DFT results

compound; space group; theory; result; observed
Ag2ReF7; C2/c; r2SCAN; maximum sphere-projected spin moment 0.97 μB; -
RuPdPt6; P4/mmm, no. 123; r2SCAN; maximum sphere-projected spin moment 1.76 μB; -
NaCmMo2O8; I-4, no. 82; r2SCAN; maximum sphere-projected spin moment 6.50 μB; -
ZnMn2F6; P4_2/mnm, no. 136; r2SCAN+U; "maximum sphere-projected spin moment 4.26 μB; relative energy of the lowest-lying non-altermagnetic spin structure (lowest altermagnet taken as zero) 0.0 meV per magnetic atom"; -
gadolinium disilicide; P6/mmm, no. 191; r2SCAN; maximum sphere-projected spin moment 7.12 μB; -
BaLaMgRuO6; I-4, no. 82; r2SCAN; maximum sphere-projected spin moment 1.54 μB; -
NiThF6; Fm-3m; r2SCAN+U; maximum sphere-projected spin moment 1.76 μB; -
Y2Mn4Zn3C3; C2/c, no. 15; r2SCAN; "maximum sphere-projected spin moment 2.62 μB; relative energy of the lowest-lying non-altermagnetic spin structure (lowest altermagnet taken as zero) -14 meV per magnetic atom"; -
Cu6OF11; P1, no. 1; r2SCAN; maximum sphere-projected spin moment 0.88 μB; -
Sr2LuRuO6 double perovskite; -; r2SCAN; "maximum sphere-projected spin moment 1.58 μB; average spin splitting in the highest 1 eV of occupied states 0.016 eV; splitting between spin-up and spin-down bands averaged over the bottom 1 eV of empty states 0.007 eV; relative energy of the lowest-lying non-altermagnetic spin structure (lowest altermagnet taken as zero) -1.2 meV per magnetic atom"; ordered moment 2.1 μB (powder, for Ru, neutron diffraction)
K2Co(SeO4)2·2H2O; P-1, no. 2; r2SCAN+U; maximum sphere-projected spin moment 2.64 μB; -
MnIn(BO3)2; P-1, no. 2; r2SCAN+U; maximum sphere-projected spin moment 3.42 μB; -